| Formula | Symmetry | Theory | Result | expt. |
|---|---|---|---|---|
| Ca2YSbO6 | R3 | r2SCAN | powder d_eff 1.06 pm/V; max. d_SHG (all polarizations parallel) 1.63 pm/V; Miller's delta 0.058 pm/V | - |
| SrAg2SiSe3S | #1 | r2SCAN | powder d_eff 4.50 pm/V; max. d_SHG (all polarizations parallel) 7.47 pm/V; Miller's delta 0.026 pm/V | - |
| BaSnTeO6 | #149 | r2SCAN | powder d_eff 0.25 pm/V; max. d_SHG (all polarizations parallel) 0.36 pm/V; Miller's delta 0.023 pm/V | - |
| Mg2TeS | #122 | r2SCAN | powder d_eff 3.43 pm/V; max. d_SHG (all polarizations parallel) 4.69 pm/V; Miller's delta 0.079 pm/V | - |
| hexagonal SrAl2O4 | #173 | r2SCAN | powder d_eff 0.05 pm/V; max. d_SHG (all polarizations parallel) 0.13 pm/V; Miller's delta 0.010 pm/V | - |
| LaCu2AlS4 | I222 | r2SCAN | powder d_eff 11.6 pm/V; max. d_SHG (all polarizations parallel) 15.9 pm/V; Miller's delta 0.035 pm/V | - |
| Ag5(BF4)F4 | #82 | r2SCAN | powder d_eff 2.07 pm/V; max. d_SHG (all polarizations parallel) 2.83 pm/V; Miller's delta 0.240 pm/V | - |
| Cu6ZrWS8 | #216 | r2SCAN | powder d_eff 1.14 pm/V; max. d_SHG (all polarizations parallel) 1.56 pm/V; optical refractive index 2.479; Miller's delta 0.008 pm/V | - |
| Ca2ZnAsP | #36 | r2SCAN | powder d_eff 8.53 pm/V; max. d_SHG (all polarizations parallel) 17.9 pm/V; Miller's delta 0.018 pm/V | - |
| ZnGa2Se2S2 | #5 | r2SCAN | powder d_eff 20.5 pm/V; max. d_SHG (all polarizations parallel) 28.7 pm/V; Miller's delta 0.154 pm/V | - |
| HgCd2S3 | #36 | r2SCAN | powder d_eff 15.2 pm/V; max. d_SHG (all polarizations parallel) 26.7 pm/V; Miller's delta 0.101 pm/V | - |
| Ag3PO4 | P-43n | r2SCAN | powder d_eff 7.33 pm/V; max. d_SHG (all polarizations parallel) 10.0 pm/V; optical refractive index 2.026; Miller's delta 0.245 pm/V | refractive index = 1.975 (powder, at 589 nm, grain immersion in index oils) |
| BaLa2Se4 | #122 | r2SCAN | powder d_eff 6.25 pm/V; max. d_SHG (all polarizations parallel) 8.54 pm/V; Miller's delta 0.023 pm/V | - |
| Sr4LaO(BO3)3 | #8 | r2SCAN | powder d_eff 1.39 pm/V; max. d_SHG (all polarizations parallel) 2.17 pm/V; Miller's delta 0.175 pm/V | - |
| Mg2CdSe3 | #9 | r2SCAN | powder d_eff 7.69 pm/V; max. d_SHG (all polarizations parallel) 10.8 pm/V; Miller's delta 0.137 pm/V | - |
| CaAu2F8 | I422 | r2SCAN | powder d_eff 0.00 pm/V; max. d_SHG (all polarizations parallel) 0.00 pm/V | - |
| K2ZnP4O12 | #9 | r2SCAN | powder d_eff 0.13 pm/V; max. d_SHG (all polarizations parallel) 0.26 pm/V; Miller's delta 0.044 pm/V | - |
| brownmillerite-type Ca2Al2O5 | - | r2SCAN | powder d_eff 0.21 pm/V; max. d_SHG (all polarizations parallel) 0.41 pm/V; Miller's delta 0.020 pm/V | - |
| wurtzite AlN | #186 | r2SCAN | powder d_eff 1.56 pm/V; max. d_SHG (all polarizations parallel) 3.64 pm/V; Miller's delta 0.048 pm/V | - |
| TiP2S6 | Fdd2 | r2SCAN | powder d_eff 27.7 pm/V; max. d_SHG (all polarizations parallel) 43.8 pm/V; Miller's delta 0.297 pm/V | - |
| Y2VO4(PO4) | I-4m2 | r2SCAN | powder d_eff 0.96 pm/V; max. d_SHG (all polarizations parallel) 1.31 pm/V; Miller's delta 0.058 pm/V | - |
| BeCN2 | I-42d | r2SCAN | powder d_eff 0.18 pm/V; max. d_SHG (all polarizations parallel) 0.25 pm/V; Miller's delta 0.011 pm/V | - |
| AgAlGeTe4 | #82 | r2SCAN | powder d_eff 165 pm/V; max. d_SHG (all polarizations parallel) 226 pm/V; Miller's delta 0.213 pm/V | - |
| Na2In2SiS6 | #9 | r2SCAN | powder d_eff 3.91 pm/V; max. d_SHG (all polarizations parallel) 7.51 pm/V; Miller's delta 0.124 pm/V | - |